{"formula": "Immm Ti₃B₄(001)/P6₃/mmc NiSb(101̄0) stack", "xc": "r2SCAN+rVV10", "interfacial work of separation [J m-2]": 2.33, "smallest cross-interface atomic separation [Å]": 2.55, "ΔΦ (Ti₃B₄ relative to NiSb) [eV]": -0.955}
{"formula": "Sc₅Ni₂Ga₅", "sg": "C2/m", "xc": "r²SCAN", "Ni–Ga nearest-neighbor distance [Å]": 2.42, "Ga–Ga nearest-neighbor distance [Å]": 2.64, "Sc–Ni nearest-neighbor distance [Å]": 2.64}
{"formula": "Zr4PtZn", "sg": "I422", "xc": "r²SCAN", "unscreened free-carrier plasma energy ħω_p [eV]": 3.15, "smallest principal Drude plasma energy ħω_p [eV]": 2.61, "energy of the lowest-lying plasmon [eV]": 15.92, "−ε_1/ε_2 at 633 nm": 0.45, "absorptance averaged over the solar spectrum in the opaque limit [%]": 35, "VLT (10 nm film) [%]": 26}
{"formula": "Ba₂CeInSe₅", "sg": "Cmc2₁", "xc": "r2SCAN+rVV10", "average Bader charge of Ba [e]": 1.46, "average Bader charge of Ce [e]": 1.78, "average Bader charge of In [e]": 1.09, "average Bader charge of Se [e]": -1.16}
{"formula": "YAP (YAlO₃)", "lab value": "formation enthalpy = -1813.4 kJ/mol (perovskite, 298 K)", "xc": "PBEsol", "formation energy from the elements [eV/atom]": -3.43}
{"formula": "CuAl2-type Ta₂Ni", "case": "(211) slab, no spin", "xc": "r²SCAN", "vacuum work function [eV]": 4.45}
{"formula": "Na₄CaP₆O₁₈", "sg": "C2/c", "lab value": "volume = 12.81 Å³/atom (293 K, diffraction)", "xc": "r²SCAN", "cell volume per atom [Å³ per atom]": 12.7}
{"formula": "TlGaTeO₆", "sg": "P3̄1c", "xc": "r²SCAN", "Tl 6s electron count per atom (filled states)": 0.8, "occupied Tl 6s band centre relative to the VBM [eV]": -5.25, "Tl 6p electron count per atom (filled states)": 0.7, "occupied Tl 6p band centre relative to the VBM [eV]": -3.16, "Ga 4s electron count per atom (filled states)": 0.5, "occupied Ga 4s band centre relative to the VBM [eV]": -5.53}
{"formula": "C₉H₇BrCl₃N₃", "sg": "P2₁", "xc": "r2SCAN+rVV10", "E above hull [meV/atom]": 326, "E_coh [eV/atom]": 4.61, "ρ [g/cm³]": 1.98}
{"formula": "NaFe₃V₃O₁₂", "sg": "P1", "xc": "r2SCAN+U", "shear modulus [GPa]": 37.4, "modulus of elasticity [GPa]": 98.6, "negative ratio of transverse to axial strain": 0.32, "ρ [g/cm³]": 3.66, "B [GPa]": 88.6, "universal elastic anisotropy index": 0.31}
{"formula": "ordered SnS₀.₇₅Se₀.₂₅", "sg": "Amm2", "case": "at 6 GPa", "xc": "rev-vdW-DF2", "cell volume per atom [Å³ per atom]": 22.2}
{"formula": "ordered Ga₀.₆Al₀.₄P₀.₄Sb₀.₆", "sg": "R3m", "case": "+0.5% biaxial strain in the (0001) plane", "xc": "PBEsol", "strain energy [meV/atom]": 0.547, "average in-plane stress (σ_xx + σ_yy)/2 (tensile > 0) [GPa]": 0.694}
{"formula": "Cr₂F₅", "sg": "C2/c", "xc": "r2SCAN+U", "bulk-to-shear modulus ratio": 1.43, "longitudinal wave speed c_L [km/s]": 5.00, "S-wave velocity V_S [km/s]": 3.00, "average speed of sound [km/s]": 3.32, "Debye characteristic temperature [K]": 423, "minimum lattice thermal conductivity [W/m·K]": 1.1}
{"formula": "Zr₂VB₄", "sg": "Immm", "case": "on the lattice of Ta2VB4", "xc": "r²SCAN", "avg. NN distance r_NN [Å]": 1.969, "mean distance between the zirconium site and the 7 closest atoms [Å]": 2.425}
{"formula": "Ba3Sn2O5S2", "sg": "P4/mmm", "xc": "r2SCAN+rVV10", "bulk modulus B_0 [GPa]": 91}
{"formula": "BaAg₆Zn₂", "sg": "P4/mmm", "xc": "r²SCAN", "Bader volume averaged over Ba sites [Å3]": 27.2, "Bader volume averaged over Ag sites [Å3]": 20.0, "Bader volume averaged over Zn sites [Å3]": 19.4}